DFT results

When CsRbLu$_2$O$_4$ (P-6m2) is calculated with r2SCAN+rVV10, the computed band gap is 3.22 eV.
We ran GW (G₀W₀@r2SCAN) on BaB$_2$O$_3$(OH)$_2$ (P2/c) and found that its computed band gap is 8.01 eV.
When calcium perrhenate (CaRe$_2$O$_8$) (P-3m1) is calculated with HSE06 hybrid DFT, the computed band gap is 5.71 eV.
When Pb$_2$LuSbO$_6$ (C2/c) is calculated with r2SCAN meta-GGA, the computed band gap is 3.30 eV.
When monoclinic InSe (C2/m) is calculated with PBE+D3 (remark: doubtful: it relaxed to a cell whose proportions differ from the given one's by over 8%), the computed band gap is 0.97 eV. Experiment gives InSe (phase not stated) a band gap of 1.32 eV (0 K).
We ran HSE06 hybrid DFT on HgUO$_4$ (Cmmm) and found that its computed band gap is 3.42 eV.
When BaSrO$_2$ (P4/mmm) is calculated with GW (G₀W₀@r2SCAN), the computed band gap is 4.02 eV.
When thorium nitride bromide (ThNBr) (P4/nmm) is calculated with DD-r2SCANH with spin-orbit coupling, the computed band gap is 4.14 eV.
When HfTi$_2$S$_6$ (P2$_1$/m) is calculated with HSE06 hybrid DFT, the computed band gap is 1.03 eV.
When trigonal cesium bismuth bromide is calculated with HSE06+D3, the computed band gap is 3.12 eV. When it is measured, the optical gap is 2.6 eV (trigonal layered perovskite derivative, powder, UV-vis diffuse reflectance).
When B1 strontium oxide is calculated with DFT-LDA, the computed band gap is 3.13 eV. Experiment gives it a band gap of 6.0 eV.
When Ta$_6$CAsN$_4$ (Pm) (+2% strain applied along the [100] axis) is calculated with DFT (PBE), the computed band gap is 0.00 eV.
We ran r2SCAN meta-GGA on rhombohedral perovskite mercury titanate (R3c) and found that its computed band gap is 1.85 eV.
We ran r2SCAN+rVV10 on InSbS$_3$ (Pnma) and found that its computed band gap is 1.66 eV.
When Sc2GaAlN4 (P4/mmm) is calculated with HSE06 hybrid DFT, the computed band gap is 1.51 eV.
We ran BLYP on hafnium titanate (HfTiO$_4$) (I4$_1$md) (under an applied pressure of 15 GPa) and found that its computed band gap is 2.35 eV. As measured, HfTiO4 (orthorhombic, Pbcn) has an optical gap of 3.42 eV (film, as deposited, indirect allowed transition, XPS Hf:Ti 0.48:0.52, optical absorption).